Simulation summary

CdInSbTe (space group R3m) was studied in r2SCAN+rVV10 and r2SCAN, where its effective LO phonon energy ħω_LO equals 21 meV. Within r2SCAN+rVV10, RhF5 (space group C2/c) is found to have a ⟨V_Bader⟩(Rh) of 9.6 Å³ and a ⟨V_Bader⟩(F) of 12.9 Å³. Within r²SCAN, La2RuN3 (space group Immm) is found to have a magnetization M of 0.00 μ_B/atom. the Pt-Cu compound PtCu (space group P-6m2) was studied in r²SCAN, where its bulk modulus B0 equals 217 GPa. the orthorhombic CuTe(001)/trigonal CaCd2Sb2(0001) interface was studied in r2SCAN+rVV10 (remark: this method failed a lab check: work of separation), where its work of separation per unit area equals 0.463 J/m^2. Within r2SCAN+rVV10, mercury uranium chloride (Hg2UCl5) (space group I4/mmm) is found to have a μ_0M_s of 0.075 T and a spin polarization ratio at the Fermi level of 79 %. Cd3ZnS3Te (space group P3m1) (-1% uniaxial strain along [11-20]) was studied in r²SCAN, where its mean transverse normal strain equals 0.342 %. Within r2SCAN with HSE06 band edges, Al on Si's site in SiO2 (space group Cc) (site 4a at 0 0.13 0) (remark: further charges may be stable) is found to have a free-to-bound emission linewidth at 300 K (electron capture in charge state 0) of 0.87 eV. strontium scandate (space group Fd-3m) was studied in DD-r2SCANH with spin-orbit coupling, where its DD-r2SCANH minimum direct gap minus fundamental gap equals 0.41 eV. Within r2SCAN+rVV10, NaHoCl4 (space group P2/c) is found to have a number of electrons in occupied 5d states per Ho atom of 1.6, a number of electrons in occupied 3p states per Cl atom of 5.5 and a mean energy of the filled chlorine 3p states measured from the valence band edge of -1.29 eV. Within r2SCAN+SOC, barium strontium tin oxide (Ba2SrSnO) (space group Imma) (remark: The undoped crystal's own electrons and holes change the coefficient by 10 μV/K or more up to 10¹⁹ per cm³ at 300 K, up to 10²⁰ at 600 K and up to 10²⁰ at 900 K, and the second set's often at heavier doping and lower temperature too. Those values, of which some even have their sign reversed, hang on the overlap, and on giving electrons and holes the same relaxation time. r2SCAN can close a real gap. HSE06 gives these bands no gap) is found to have an intrinsic c-axis conductivity normalised by the relaxation time τ at 300 K of 1.4 ×10¹⁸ per Ω m s, an intrinsic c-axis conductivity normalised by the relaxation time τ at 600 K of 2.7 ×10¹⁸ per Ω m s and an intrinsic c-axis conductivity normalised by the relaxation time τ at 900 K of 4.7 ×10¹⁸ per Ω m s. TlFeBr4 (space group Pnna) was studied in r2SCAN+U+rVV10, where its bulk-to-shear modulus ratio equals 2.47, its longitudinal sound velocity equals 2.20 km s⁻¹, its speed of sound (transverse waves) equals 1.13 km s⁻¹, its average acoustic velocity equals 1.26 km s⁻¹, its TD equals 118 K and its glass limit of κ_lat equals 0.24 W/(m·K). the Ba-Mg-In compound Ba2Mg6In (space group P-3m1) was studied in HISS, where its cell volume per atom equals 30.7 Å³/atom. the La-Y-Sc-Mg compound LaYScMg (space group F-43m) was studied in r²SCAN, where its ⟨V_Bader⟩(La) equals 32.4 Å³, its ⟨V_Bader⟩(Y) equals 24.8 Å³, its ⟨V_Bader⟩(Sc) equals 39.7 Å³ and its ⟨V_Bader⟩(Mg) equals 21.8 Å³. SrCo2(AsO4)2 (space group R-3) was studied in r2SCAN+U, where its magnitude of the Co quadrupole coupling constant equals 107 MHz, its maximum cobalt nuclear quadrupole resonance (NQR) frequency equals 22.9 MHz, its EFG tensor eigenvalue Vzz for As equals -7.72 ×10²¹ V/m², its EFG asymmetry parameter η at the As site equals 0.00, its magnitude of the As quadrupole coupling constant equals 58.0 MHz and its maximum arsenic nuclear quadrupole resonance (NQR) frequency equals 29.0 MHz. Within r2SCAN+rVV10, rubidium silver iodide (Rb2AgI3) (space group Pnma) is found to have a formation energy from the elements of -1.25 eV atom⁻¹. Within r²SCAN, the Y-Sc-Au compound YSc2Au6 (space group C2/m) is found to have an unscreened free-electron (Drude) plasma energy of 3.43 eV, a lowest principal unscreened plasma frequency of 3.30 eV, an energy of the lowest plasmon mode of 11.48 eV, a solar absorptance αs (opaque) of 46 %, a VLT (10 nm film) of 28 % and a spectral width of the indefinite-permittivity range of 0.00 eV. Within r²SCAN, the La-Mg-Co compound La5MgCo2 (space group Immm) is found to have a density of states at the Fermi level of 0.90 per eV per atom. Experimentally, K2MnF4 (I4/mmm) has a size of the birefringence of 0.0042 (at 632.8 nm, 300 K). layered perovskite potassium tetrafluoromanganate(II) was studied in HSE06, where its electronic dielectric constant equals 2.02, its refraction index equals 1.42, its birefringence equals 0.007, its sub-bandgap reflectance equals 0.030 and its optical polarizability equals 6.97 Å³ per formula unit. vanadium oxide (V5O4) (space group C2/m) was studied in r²SCAN, where its formation energy from the elements equals -1.96 eV atom⁻¹. Within PBEsol, sodium cadmium antimonide (NaCdSb) (space group P63/mmc) (remark: without LO-TO splitting) is found to have a highest optical phonon frequency at Γ of 173 cm^-1. Within r²SCAN, the Hf-Nb compound Hf5Nb3 (space group P3m1) is found to have a formation energy from the elements of 0.08 eV atom⁻¹. cubic Mg3NF3(100) with a TiO2(100) [P42/mnm] overlayer was studied in r2SCAN+rVV10 with HSE06 band edges, where its valence band offset of TiO2 with respect to Mg3NF3 equals -0.45 eV and its conduction band offset of TiO2 with respect to Mg3NF3 equals -2.56 eV. When GaAl2N3 (alloy, P63mc) is measured, the band gap is 4.87 eV (film, optical transmittance and reflectance). gallium aluminum nitride (GaAl2N3) (space group Cmc21) was studied in r²SCAN, where its computed energy gap equals 4.01 eV.